Simulation summary

Formula & Space group & Functional & Remark & Result \\
\hline
hexagonal AlFeCe₃S₇ & P6₃, hexagonal & DFT (r2SCAN) & One compound that might be among its lowest competing phases, Ce6Al3S14 (from Alexandria, space group P3, with 23 atoms in its primitive cell), went uncalculated, so the energy above the hull may be too low & energy above hull 0.0 meV/atom \\
tetragonal AlZn₈ & I4/mmm, tetragonal & DFT (r2SCAN) & - & unscreened plasma energy of free electrons 10.63 eV; least unscreened plasma energy over polarisations 10.40 eV; lowest plasmon 12.53 eV; plasmonic quality −ε1/ε2 at 633 nm 8.0; sunlight absorbed by an opaque piece 8 %; daylight through a 10 nm film 26 % \\